DFT-r2SCAN run on Sc6ZnAlN2 (Fm-3m) finished: density = 3.82 g/cm³, energy above competing phases = -12 meV/atom, cohesive energy = 5.04 eV/atom, states at Fermi level = 0.36 per eV per atom
DFT-r2SCAN run on Mg2N5TaW (Cm) finished: density = 7.93 g/cm³, energy above competing phases = 173 meV/atom, cohesive energy = 5.74 eV/atom
PET-OMAD-S (machine-learned potential) run on frankdicksonite (barium fluoride) finished: Poisson's ratio (Hill average) = 0.344, longitudinal speed of sound in a polycrystal = 4.318 km/s, transverse speed of sound in a polycrystal = 2.108 km/s, elastic Debye temperature = 262.1 K [lab value: Poisson's ratio 0.31 (cubic, 293 K, polycrystal average from single-crystal data), longitudinal speed of sound 4.342 km/s (fluorite, 298 K, Hill average, pulse superposition), transverse speed of sound 2.284 km/s (fluorite, 298 K, Hill average, pulse superposition), Debye temperature 294 K (CaF2 type, 298 K, diffraction, X-ray Debye-Waller factors)]
an independent-particle absorption spectrum (r2SCAN+rVV10, shifted to HSE06's gap) run on KAuTe (Pmma), gap: HSE06, wavelength: 589, thickness: 500 finished: computed height of the onset of absorption above the band gap = 1.07 eV, spread of the onset of absorption between polarisations = 0.38 eV
DFT-r2SCAN run on Hf2N4TiZr (I-4m2) finished: density of states within about 0.2 eV of the Fermi level = 0.347 states/eV per atom, shear modulus (Hill average) = 171.0 GPa, Young's modulus (Hill average) = 424.6 GPa, elastic constant C11 = 583.8 GPa, elastic constant C12 = 122.2 GPa, elastic constant C13 = 119.7 GPa
DFT (LDA) run on CNNaO (R3m), +1% biaxial strain in the (0001) plane finished: mean electron effective mass = 0.64 electron masses
r2SCAN+rVV10 run on Po2Ru (P2_1/m) finished: net magnetic moment = 0.00 μB per atom
r2SCANh run on BiO6Ra2Y (Fm-3m) finished: computed least direct gap = 3.56 eV, density = 8.66 g/cm³, energy above competing phases = -124 meV/atom
DFT-r2SCAN run on Ca10O25V6 (P-3), no spin finished: computed band gap = 2.83 eV
DFT-r2SCAN run on Co2Ni3Zn5 (Cmmm) finished: density = 8.74 g/cm³, energy above competing phases = 43 meV/atom, cohesive energy = 3.22 eV/atom, states at Fermi level = 0.28 per eV per atom
DFT-PBE run on CaF2-type platinum dialuminide finished: density of states within about 0.2 eV of the Fermi level = 0.400 states/eV per atom, mean Fermi velocity = 9.888 10⁵ m/s
DFT-PBEsol run on C2SiZr (P6_3mc), -2% biaxial strain in the (0001) plane finished: strain normal to the (0001) plane = 1.051 %
r2SCAN+rVV10 run on LuAuS2 (R-3m) finished: volume = 24.6 Å³ per atom
DFT-PBEsol run on antifluorite magnesium stannide, at 1.5 GPa finished: density of states within about 0.2 eV of the Fermi level = 0.074 states/eV per atom, shear modulus (Hill average) = 30.51 GPa, Young's modulus (Hill average) = 76.17 GPa, elastic constant C11 = 84.94 GPa, elastic constant C12 = 33.12 GPa, elastic constant C44 = 34.04 GPa [lab value: Mg2Sn (Fm-3m) at ambient pressure: shear modulus 34.2 GPa (single crystal, isotropic average of measured single-crystal elastic constants), C11 82.4 GPa (300 K), C12 20.8 GPa (sound velocities), C44 36.6 GPa]
DFT-r2SCAN run on BaNaO6Si2 (Fm-3m) finished: net magnetic moment = 0.10 μB per atom
DFT-HSE06 run on sulvanite-type copper vanadium selenide finished: computed band gap = 1.79 eV
r2SCAN+U+rVV10 run on Ag2FeI4 (I-42m) finished: largest atomic moment = 3.60 μB, magnetisation = 0.00 T, lead of parallel spins over the best other order = -1 meV per magnetic atom
rev-vdW-DF2 run on rhombohedral boron nitride, isolated sheet, 2 layers finished: cleavage energy = 0.38 J/m²
DFT-r2SCAN run on F15Hg8O4Sb3 (P-1) finished: density = 6.99 g/cm³, energy above competing phases = 47 meV/atom, cohesive energy = 2.87 eV/atom
DFT-r2SCAN run on CuNaTe (P4/nmm) finished: volume = 22.4 Å³ per atom [lab value: volume 22.73 Å³/atom (diffraction)]
DFT-PBEsol run on Ba2ClF3 (Pn-3m) finished: density = 4.422 g/cm³, mean distance to the nearest neighbour = 2.818 Å, lattice constant a = 6.509 Å, mean distance from F to its 4 nearest neighbours = 2.818 Å, mean distance from Cl to its 4 nearest neighbours = 2.818 Å
DFT-r2SCAN run on half-Heusler HfRhSb finished: density = 10.89 g/cm³, energy above competing phases = -299 meV/atom, cohesive energy = 5.84 eV/atom
HSE06 with spin-orbit coupling run on AsOsSb (P2_1/c) finished: band gap with spin-orbit coupling in HSE06 = 0.97 eV, spin splitting at the valence edge in HSE06 = 0.000 meV, Rashba coefficient of the valence edge in HSE06 = 0.00 eV Å, spin splitting at the conduction edge in HSE06 = 0.000 meV, Rashba coefficient of the conduction edge in HSE06 = 0.00 eV Å, valley splitting of the valence edge in HSE06 = 0.000 meV
DFT-HSE06 run on Cs2Pb3S4 (R3) finished: computed least direct gap = 2.84 eV